Calculated properties

When cadmium replacing zinc (Cd_{Zn}) in triclinic Zn2La13 in No. 2 (1 in every 4 substituted) is calculated with r2SCAN, the a-axis lattice constant is 6.730 Å, the b-axis length is 8.956 Å, the lattice parameter c is 9.479 Å, the average nearest-neighbor distance at the 8-coordinate dopant site is 3.401 Å and the relative change in volume per atom is 0.753 %.
We ran r2SCAN on monoclinic ordered In0.75Ga0.25Te0.75S0.25 in No. 8 and found that its a-axis lattice constant is 6.830 Å, its b-axis length is 11.97 Å and its lattice parameter c is 6.905 Å.
When Bi substituting for Sb (site 3 of 4) in CaSb2S4 in P1 (1 in 8) is calculated with PBEsol, the a-axis lattice constant is 7.392 Å, the b-axis length is 7.498 Å, the lattice parameter c is 7.669 Å, the average nearest-neighbor distance at the 6-coordinate dopant site is 2.831 Å and the relative change in volume per atom is 1.374 %.
When BiCuOSe in P4/nmm is calculated with AM05, the a-axis lattice constant is 3.899 Å and the lattice parameter c is 8.915 Å. In the lab, it shows a = 3.926, c = 8.918 Å (ZrCuSiAs-type tetragonal, ceramic, 300 K, XRD Rietveld refinement).
When W substituting for Nb in Ta5Nb2N7 in P-6m2 (25% W) is calculated with r2SCAN, the a-axis lattice constant is 2.936 Å, the lattice parameter c is 20.16 Å, the average nearest-neighbor distance at the 6-coordinate dopant site is 2.194 Å and the relative change in volume per atom is -0.468 %.
We ran r2SCAN on MoIr3 in P63/mmc and found that its a-axis lattice constant is 5.503 Å, its lattice parameter c is 4.387 Å, its ρ is 19.41 g/cc, its average nearest-neighbor distance is 2.707 Å, its smallest first-neighbour distance of molybdenum is 2.710 Å and its first-shell Mo bond distance (max.) is 2.752 Å. In experiments on it, a = 5.487, c = 4.385 Å (MgCd3 type).
When monoclinic Mn2La2CGe2 in No. 12 is calculated with PBEsol, the a-axis lattice constant is 11.10 Å, the b-axis length is 4.076 Å, the lattice parameter c is 7.235 Å, the ρ is 7.178 g/cc, the average nearest-neighbor distance is 2.220 Å and the β (conventional cell) is 129.6 deg.
We ran r2SCAN on tetragonal AlWMo2 in No. 123 and found that its a-axis lattice constant is 3.270 Å, its lattice parameter c is 5.791 Å, its ρ is 10.80 g/cc, its average nearest-neighbor distance is 2.721 Å and its Mo–neighbour distance averaged over the 14 closest atoms is 2.907 Å.
When germanium replacing carbon (Ge_{C}) in rhombohedral B6C in No. 166 (1 in every 8 substituted) is calculated with r2SCAN, the a-axis lattice constant is 5.569 Å, the lattice parameter c is 12.23 Å, the average nearest-neighbor distance at the 3-coordinate dopant site is 2.012 Å and the relative change in volume per atom is 1.115 %.
We ran PBEsol on cubic CsH in No. 221 (ε_biax = +2% in the (111) plane) and found that its a-axis lattice constant is 3.763 Å, its ρ is 4.178 g/cc, its average nearest-neighbor distance is 3.184 Å, its smallest first-neighbour distance of hydrogen is 3.184 Å, its first-shell H bond distance (max.) is 3.283 Å and its (111) out-of-plane strain is -1.429 %. As measured, unstrained CsH (Pm-3m) has a = 3.82 Å (powder, 100 K). As measured, unstrained CsH (cubic, Fm-3m) has a density of 3.42 g/cm³ (298 K).
When trigonal Pb5Ge3O11 in No. 143 is calculated with BLYP, the a-axis lattice constant is 10.641 Å and the lattice parameter c is 11.186 Å. Experimentally, Pb5Ge3O11 (P3) has a = 10.19, c = 10.624 Å (ferroelectric, trigonal P3).
When orthorhombic ordered Ga0.25Al0.75P0.5As0.5 in No. 38 (under 2 GPa) is calculated with r2SCAN, the a-axis lattice constant is 3.909 Å, the b-axis length is 7.816 Å, the lattice parameter c is 11.05 Å, the ρ is 3.565 g/cc, the average nearest-neighbor distance is 2.379 Å and the smallest first-neighbour distance of gallium is 2.370 Å.
When monoclinic PtNiMg4S8 in No. 12 is calculated with r2SCAN, the a-axis lattice constant is 12.68 Å, the b-axis length is 7.110 Å, the lattice parameter c is 7.297 Å, the ρ is 3.721 g/cc, the average nearest-neighbor distance is 2.372 Å and the β (conventional cell) is 124.5 deg.
We ran r2SCAN+rVV10 on monoclinic BiSnTe3 in No. 11 and found that its a-axis lattice constant is 7.525 Å, its b-axis length is 4.330 Å, its lattice parameter c is 10.62 Å, its ρ is 7.074 g/cc, its average nearest-neighbor distance is 3.019 Å and its β (conventional cell) is 105.3 deg.
When monoclinic SnTaZrS6 in No. 8 (ε_biax = +0.5% in the (001) plane) is calculated with r2SCAN+D3(BJ), the a-axis lattice constant is 13.34 Å, the b-axis length is 3.575 Å, the lattice parameter c is 8.590 Å, the ρ is 4.877 g/cc, the average nearest-neighbor distance is 2.499 Å and the smallest first-neighbour distance of tin is 2.558 Å.
We ran PBEsol on orthorhombic Ni7PtCoFe3 in No. 47 (ε_biax = +0.5% in the (001) plane) and found that its a-axis lattice constant is 3.547 Å, its b-axis length is 3.590 Å, its lattice parameter c is 10.47 Å, its ρ is 10.36 g/cc, its average nearest-neighbor distance is 2.468 Å and its smallest first-neighbour distance of iron is 2.454 Å.
When triclinic NbS3 (ε_biax = -0.8% in the (001) plane) is calculated with HSE06+D3, the a-axis lattice constant is 4.909 Å, the b-axis length is 6.634 Å, the lattice parameter c is 9.315 Å, the ρ is 4.169 g/cc, the average nearest-neighbor distance is 2.229 Å and the smallest first-neighbour distance of sulfur is 1.989 Å. Measurements on NbS3 (P-1) find a = 4.963, b = 6.73, c = 9.144 Å (single crystal, single-crystal X-ray diffraction, on the paper's own axes). Measurements on unstrained NbS3 (distorted ZrSe3 type, P-1) find a density of 4.143 g/cm³.
When rhombohedral Ir3Te4 in No. 166 is calculated with r2SCAN, the a-axis lattice constant is 3.984 Å, the lattice parameter c is 36.48 Å, the ρ is 10.80 g/cc, the average nearest-neighbor distance is 2.635 Å, the smallest first-neighbour distance of tellurium is 2.666 Å and the first-shell Te bond distance (max.) is 2.689 Å.
When rhombohedral NiBaGe2 in No. 166 is calculated with r2SCAN, the a-axis lattice constant is 4.081 Å, the lattice parameter c is 18.31 Å, the ρ is 6.437 g/cc and the average nearest-neighbor distance is 2.677 Å.
We ran PBE+D3 on rock-salt TaC in No. 225 and found that its a-axis lattice constant is 4.444 Å. As measured, TaC (Fm-3m) has a = 4.455 Å (rock-salt (B1), most probable value of several determinations).
When bismuth replacing molybdenum (Bi_{Mo}) in trigonal Mo2WTaN4 in No. 164 (1 in every 8 substituted) is calculated with r2SCAN, the a-axis lattice constant is 2.902 Å, the lattice parameter c is 11.64 Å, the average nearest-neighbor distance at the 6-coordinate dopant site is 2.409 Å and the relative change in volume per atom is 4.105 %.
When rhombohedral Ag6TeO8 in No. 148 is calculated with PBEsol, the a-axis lattice constant is 8.755 Å and the lattice parameter c is 9.133 Å.
When tin replacing aluminum (Sn_{Al}) (next to 6 Al and 6 Cr) in hexagonal AlCrHfC in No. 187 (1 in every 8 substituted) is calculated with r2SCAN, the a-axis lattice constant is 3.125 Å, the lattice parameter c is 13.61 Å, the average nearest-neighbor distance at the 12-coordinate dopant site is 2.978 Å and the relative change in volume per atom is 1.313 %.
When tetragonal Al4PtNiCo4Ir2Ti4 in No. 121 (-2% [001] uniaxial strain) is calculated with r2SCAN, the a-axis lattice constant is 6.029 Å, the lattice parameter c is 11.70 Å, the ρ is 9.163 g/cc, the average nearest-neighbor distance is 2.560 Å, the smallest first-neighbour distance of nickel is 2.544 Å and the first-shell Ni bond distance (max.) is 2.546 Å.